Calculated properties

Within HSE, Na2AlOsO6 (space group No. 225) is found to have a size of the largest magnetic moment inside any osmium atomic sphere of 0.41 μB.
BaRuO4 (space group P21/c) was studied in HSE, where its size of the largest magnetic moment inside any ruthenium atomic sphere equals 0.82 μB and its size of the largest magnetic moment inside any oxygen atomic sphere equals 0.20 μB.
Na6MnI2Br6 (space group Fm-3m) was studied in HSE, where its size of the largest magnetic moment inside any manganese atomic sphere equals 4.60 μB.
Within HSE, Li2CuF6 (space group No. 58) is found to have a size of the largest magnetic moment inside any copper atomic sphere of 0.58 μB and a size of the largest magnetic moment inside any fluorine atomic sphere of 0.13 μB.
Within HSE, Na6TiI8 (space group No. 166) is found to have a size of the largest magnetic moment inside any titanium atomic sphere of 1.73 μB.
Sr2CoHfO6 (space group No. 225) was studied in HSE, where its size of the largest magnetic moment inside any cobalt atomic sphere equals 0.98 μB.
Within HSE, Rb3CaMn2Br9 (space group No. 164) is found to have a size of the largest magnetic moment inside any manganese atomic sphere of 4.52 μB.
Within HSE, Bi2MnSnO6 (space group No. 146) is found to have a size of the largest magnetic moment inside any manganese atomic sphere of 4.19 μB.
Within HSE, Li2Fe2NpO6 (space group No. 12) is found to have a size of the largest magnetic moment inside any iron atomic sphere of 3.43 μB, a size of the largest magnetic moment inside any neptunium atomic sphere of 1.21 μB and a size of the largest magnetic moment inside any oxygen atomic sphere of 0.12 μB.
RaCo(SO4)2 (space group P-1) was studied in HSE, where its size of the largest magnetic moment inside any cobalt atomic sphere equals 2.65 μB.
Ca2Fe3O8 (space group No. 2) was studied in HSE, where its size of the largest magnetic moment inside any iron atomic sphere equals 3.66 μB.
Fe5O7F3 (space group No. 31) was studied in HSE, where its size of the largest magnetic moment inside any iron atomic sphere equals 3.92 μB and its size of the largest magnetic moment inside any oxygen atomic sphere equals 0.15 μB.
Within HSE, YbRhO3 (space group Cmcm) is found to have a size of the largest magnetic moment inside any ytterbium atomic sphere of 0.98 μB.
Within HSE, Na2MnSnCl6 (space group R3) is found to have a size of the largest magnetic moment inside any manganese atomic sphere of 4.49 μB.
NiCoCm2O6 (space group No. 148) was studied in HSE, where its magnitude of the largest Cm magnetic moment within an atomic sphere equals 6.42 μB, its size of the largest magnetic moment inside any nickel atomic sphere equals 1.60 μB and its size of the largest magnetic moment inside any cobalt atomic sphere equals 1.31 μB.
Within HSE, La2FePdO6 (space group No. 12) is found to have a size of the largest magnetic moment inside any iron atomic sphere of 3.93 μB and a size of the largest magnetic moment inside any palladium atomic sphere of 0.45 μB.
Within HSE, C10H10BCl2F4Mo (space group No. 59) is found to have a size of the largest magnetic moment inside any molybdenum atomic sphere of 0.68 μB.
TbCrO4 (space group I41/a) was studied in HSE (remark: 4f moments left out), where its size of the largest magnetic moment inside any chromium atomic sphere equals 0.80 μB. As measured, it has an ordered moment of 1.089 μB (for Cr, 2 K, neutron powder diffraction).
eldfellite-type NaV(SO4)2 was studied in HSE, where its size of the largest magnetic moment inside any vanadium atomic sphere equals 1.57 μB.
Within HSE, BaSrRhO4 (space group No. 107) is found to have a size of the largest magnetic moment inside any rhodium atomic sphere of 0.52 μB and a size of the largest magnetic moment inside any oxygen atomic sphere of 0.17 μB.
TlTiF4 (space group C2/c) was studied in HSE, where its size of the largest magnetic moment inside any titanium atomic sphere equals 0.70 μB.
IrMoO6 (space group No. 14) was studied in HSE, where its size of the largest magnetic moment inside any iridium atomic sphere equals 0.94 μB and its size of the largest magnetic moment inside any oxygen atomic sphere equals 0.18 μB.
AgTeSeO6 (space group P-31c) was studied in HSE, where its size of the largest magnetic moment inside any selenium atomic sphere equals 0.12 μB and its size of the largest magnetic moment inside any oxygen atomic sphere equals 0.12 μB.
Within HSE, TlSr2MnO5 (space group No. 123) is found to have a size of the largest magnetic moment inside any manganese atomic sphere of 3.15 μB.